Simulation summary

MnCoCuGe2 (space group Pmma)
functional: DFT-r2SCAN
formation energy per atom: -0.1 eV per atom

CoFe2Pt (space group P-6m2)
functional: DFT-r2SCAN
formation energy per atom: -0.1 eV per atom

B4Cr2Nb (space group Immm)
functional: DFT-r2SCAN
principal EFG component V_zz at the Nb site: -3.83 ×10²¹ V/m²
EFG asymmetry (Nb): 0.96
magnitude of C_Q(Nb): 29.6 MHz
highest ν_NQR(Nb): 4.54 MHz
principal EFG component V_zz at the Cr site: -2.17 ×10²¹ V/m²
EFG asymmetry (Cr): 0.41

CsF2FeHO4P (space group C222_1)
functional: DFT-HSE06
high-frequency dielectric constant: 2.60
index of refraction (n): 1.61
Δn: 0.046
reflectance in the transparent region below the gap: 0.055
electronic polarizability: 11.9 Å³ per formula unit

Hf2Sc5Zr4 (space group C2/m)
functional: DFT-r2SCAN
reflectance (λ = 450 nm): 54 %
reflectance (λ = 550 nm): 54 %
reflectance (λ = 633 nm): 53 %
reflectance (λ = 650 nm): 52 %

WP2 (space group C2/m)
functional: DFT-r2SCAN
remark: metallic, and in good metals electrons carry most of the heat
carrier thermal conductivity at 300 K according to the Wiedemann–Franz law: 15 W/(m·K)
ratio of bulk modulus to shear modulus: 1.59
longitudinal sound velocity v_L: 6.30 km/s
transverse speed of sound: 3.69 km/s
average elastic wave velocity v_m: 4.09 km/s
Debye temp.: 497 K
κ_L,min: 1.3 W/(m·K)
expt.: WP2 (orthorhombic Cmc2_1, Cmc21): Debye temperature 564 K (single crystal, calorimetric, heat capacity)

Cs3CrF6 (space group C2/m)
functional: r2SCAN+U
5p orbital population per Cs atom (occupied states): 5.9
occupied Cs 5p band center relative to the valence band maximum: -7.02 eV
3d orbital population per Cr atom (occupied states): 3.9
occupied Cr 3d band center relative to the valence band maximum: -1.89 eV
2p orbital population per F atom (occupied states): 5.7
occupied F 2p band center relative to the valence band maximum: -3.27 eV

Co2GePt2Si (space group P4mm)
functional: DFT-r2SCAN
L* value: 77
colour parameter a*: -3
b* (CIELAB color): 3
C* (CIELAB color): 4

Zr2ZnP (space group Amm2)
functional: DFT-r2SCAN
imaginary part of the interband dielectric function at 0.5 eV: 47
imaginary part of the interband dielectric function at 0.75 eV: 24
imaginary part of the interband dielectric function at 1 eV: 20
imaginary part of the interband dielectric function at 1.25 eV: 18
imaginary part of the interband dielectric function at 1.5 eV: 20
imaginary part of the interband dielectric function at 2 eV: 15

C11H10N2O3 (space group P-1)
functional: r2SCAN+rVV10
E_hull: 397 meV atom⁻¹
cohesive energy: 4.92 eV per atom
volumetric mass density: 1.52 g/cm3

AgF6Mo (space group P-1)
functional: r2SCAN+U
principal EFG component V_zz at the Ag site: -3.27 ×10²¹ V/m²
EFG asymmetry (Ag): 0.37
principal EFG component V_zz at the Mo site: 15.9 ×10²¹ V/m²
EFG asymmetry (Mo): 0.19
magnitude of C_Q(Mo): 8.45 MHz
highest ν_NQR(Mo): 2.52 MHz

rock-salt barium oxide, element: O
functional: r2SCAN-L
mean ¹⁷O shielding slope Δ⟨σ⟩/(ΔV/V): 2.65 ppm per %
maximum span of the ¹⁷O chemical shielding tensor: 0 ppm

NiTaZr2 (space group P4/mmm)
functional: DFT-r2SCAN
4d orbital population per Zr atom (occupied states): 3.1
occupied Zr 4d band centre relative to E_F: -2.14 eV
5d orbital population per Ta atom (occupied states): 3.9
occupied Ta 5d band centre relative to E_F: -1.79 eV
3d orbital population per Ni atom (occupied states): 8.8
occupied Ni 3d band centre relative to E_F: -2.22 eV

Hf2FePtBi2 (space group I-42d)
functional: DFT-r2SCAN
one-dimensional rms displacement of Hf atoms at 298 K: 0.068 Å
one-dimensional rms displacement of Fe atoms at 298 K: 0.068 Å
one-dimensional rms displacement of Pt atoms at 298 K: 0.067 Å
one-dimensional rms displacement of Bi atoms at 298 K: 0.068 Å

ordered Mg0.2Cd0.8Se (space group I-4), hydrogen in an interstitial position, in the growth limit that most favours this defect
functional: r2SCAN+rVV10 with HSE06 band edges
formation energy (E_F = E_g/2): 1.49 eV

HfS2 (space group P63/mmc), Ce on Hf's site
functional: r2SCAN+rVV10 with HSE06 band edges
photoluminescence linewidth at 300 K for recombination of a valence-band hole with the defect in charge state -1: 0.30 eV

PPt3Se4Y8 (space group R-3m), neutral selenium vacancy (site 2 of 2), 32-atom host supercell, chemical potentials taken from the elemental phases
functional: DFT-HSE06
remark: doubtful: it includes the strain energy of another functional's geometry
formation energy E_f: 4.5 eV

H-type lanthanum disilicate
functional: DFT-r2SCAN
largest ω_LO among the polar modes: 1060 cm^-1

Cl4PdRbTl (space group Pmmm)
functional: r2SCAN+rVV10 shifted to the HSE06 gap
refractive index at 589 nm for light polarized along a: 1.77
refractive index along the b axis at 589 nm: 1.97
c-axis refractive index at 589 nm: 1.94

Pt3S3Se5V (space group P3m1)
functional: rVV10
cell length a: 3.676 Å
lattice parameter c: 21.42 Å
volumetric mass density: 7.468 g/cm3
average distance from each atom to its closest neighbor: 2.504 Å

AuCuTa (space group P-6m2)
functional: DFT-r2SCAN
formation energy per atom: 0.0 eV per atom

C12H19NNiSi (space group P-1)
functional: r2SCAN+rVV10 shifted to the HSE06 gap
lowest photon energy with direct absorption coefficient α_dir ≥ 1 μm⁻¹: 3.96 eV
calculated absorption edge offset above E_g: 0.19 eV
lowest photon energy with direct absorption coefficient α_dir ≥ 10 μm⁻¹: 4.39 eV
absorption coefficient at 589 nm from direct transitions: 0.00 per μm
photovoltaic efficiency limit of a 0.5 μm film from direct optical transitions: 0.1 %

AgAuSrZn (space group R3m)
functional: DFT-r2SCAN
incompressibility: 53 GPa

Ag2Zn3F8 (space group C2/m), holes
functional: r2SCAN + SOC
remark: The holes are so heavy that they may hop rather than move in bands, which the calculation assumes
thermopower S with 1e+18 carriers/cm³ at 900 K: 858 μV K⁻¹
thermopower S with 1e+19 carriers/cm³ at 900 K: 660 μV K⁻¹
thermopower S with 1e+20 carriers/cm³ at 900 K: 461 μV K⁻¹
thermopower S with 1e+21 carriers/cm³ at 900 K: 262 μV K⁻¹

NdSe2Tl (space group R-3m), mobile electrons
functional: DFT-HSE06
thermopower S with 1e+18 carriers/cm³ at 900 K: -735 μV K⁻¹
thermopower S with 1e+19 carriers/cm³ at 900 K: -537 μV K⁻¹
thermopower S with 1e+20 carriers/cm³ at 900 K: -340 μV K⁻¹
thermopower S with 1e+21 carriers/cm³ at 900 K: -151 μV K⁻¹

CsHgBiF6 (space group P312)
functional: DFT-PBEsol
minimum optical phonon frequency ω_min at the Γ point (imaginary modes negative): 17.71 cm^-1
average ε_∞: 2.478
static refractive index n(0) averaged over directions: 1.574
double refraction (n_e − n_o): -0.163

Zr3Ir2CuZnAl2 (space group Amm2)
functional: DFT-r2SCAN
distance between the nearest copper and aluminum atoms: 2.49 Å
distance between the nearest copper and zinc atoms: 2.51 Å
distance between the nearest iridium and aluminum atoms: 2.70 Å
distance between the nearest zirconium and iridium atoms: 2.76 Å

Cu2F6Ti (space group P-31m)
functional: r2SCANh
calculated band gap: 1.6 eV

As2Cu2Sr (space group I4/mmm)
functional: DFT-r2SCAN
remark: In frozen waves, with the same functional and other k-points, the mode nearest to the one at 26i cm⁻¹ lies at 42i, so that frequency is doubtful
K: 71 GPa

amorphous Ge49Se51
functional: DFT-r2SCAN
remark: a learned potential made the glass
static relative permittivity: 20.3

AuBaGdSSe2 (space group Cmcm)
functional: r2SCAN+rVV10
net magnetization: 0.0 Bohr magnetons per atom

Ag3I2F (space group Cmcm)
functional: r2SCAN+rVV10
in-plane electron mass: 0.28 m₀
electron DOS mass m_de: 0.33 m₀
N_C (300 K): 4.8e+18 cm⁻³
energy separation to the next conduction band: 1.38 eV
hole effective mass m_h*: 1.5 m₀
hole effective mass parallel to the layers: 2.5 m₀